Computed values

When orthorhombic Sr2ScAlS5 (space group #36) is calculated with r2SCAN meta-GGA, the static dielectric constant is 13.0.
Measurements on unstrained SrIn2O4 (Pnma) find a static permittivity of 12.3 (polycrystal, 96.5% dense, microwave dielectric measurement). We ran r2SCAN meta-GGA on SrIn2O4 (space group Pnma) (-3% biaxial strain in the (010) plane, other dimensions held) and found that its static dielectric constant is 11.6.
When Ba2AlTaO6 (space group Fm-3m) (at 2 GPa) is calculated with DFT-LDA, the static dielectric constant is 20.9.
We ran r2SCAN meta-GGA on CdAl4P4Se (space group R3m) and found that its static dielectric constant is 9.7.
We ran DFT (PBEsol) on SnSiO4 (space group Cmmm) and found that its static dielectric constant is 12.9.
We ran DFT (PBEsol) on cubic LiCaCoH6 (space group #216) (-1% (110) biaxial strain) and found that its static dielectric constant is 11.2.
We ran r2SCAN and r2SCAN+rVV10 on tetragonal RbInTe2 (space group #140) and found that its static dielectric constant is 9.4.
When trigonal RbLiGeF6 (space group #149) (+3.6% shear deformation between [0001] and [1-100]) is calculated with r2SCAN meta-GGA, the static dielectric constant is 4.9.
We ran DFT (PBEsol) on rhombohedral La4Ti3O12 (space group #148) and found that its static dielectric constant is 58.2.
We ran r2SCAN meta-GGA on Li3B7O12 (space group P-1) and found that its static dielectric constant is 5.5.
We ran r2SCAN and r2SCAN+rVV10 on monoclinic Sn2SiS4 (space group #14) and found that its static dielectric constant is 21.9.
When monoclinic FeAlO(PO4) (space group #14) is calculated with r2SCAN+U and HSE06, the static dielectric constant is 5.7.
When hexagonal CsIrSe2 (space group #194) is calculated with r2SCAN meta-GGA, the static dielectric constant is 11.3.
When KNaSnF6 (space group P312) is calculated with r2SCAN meta-GGA, the static dielectric constant is 4.5.
When orthorhombic Ca5Sn2As6 (space group #55) is calculated with r2SCAN and r2SCAN+rVV10, the static dielectric constant is 19.4.
When YGaAlN3 (space group Imm2) is calculated with DFT (PBEsol), the static dielectric constant is 11.8.